Calculations on HgCd3STe3 (space group P3m1) with DFT-LDA yield a calculated band gap of 0.00 eV.
With hybrid DFT (HSE06), we obtain for Mg6ZnAlSbTe7 (space group Pmn2_1) a calculated band gap of 2.30 eV.
With r²SCAN+D3(BJ), we obtain for Ti6Al3CN2 (space group C2/m) (on the lattice of Hf6Al3CN2) a calculated band gap of 0.00 eV.
Calculations on Ca2OS (space group I-42d) with SCAN yield a calculated band gap of 3.57 eV.
Calculations on Na2BaSiO4 (space group P2_13) with hybrid DFT (HSE06) yield a calculated band gap of 5.80 eV.
With hybrid DFT (HSE06), we obtain for CdPoO3 (space group R-3) a calculated band gap of 3.39 eV.
With DFT (r2SCAN), we obtain for Sr5ZrTi4O15 (space group Cmmm) a calculated band gap of 2.41 eV. Experiment gives SrTi0.8Zr0.2O3 (alloy, Pm-3m) a band gap of 3.19 eV (nanostructure, UV-visible absorption onset).
With r²SCAN+U, we obtain for Fr2LiCeBr6 (space group Fm-3m) a calculated band gap of 2.12 eV.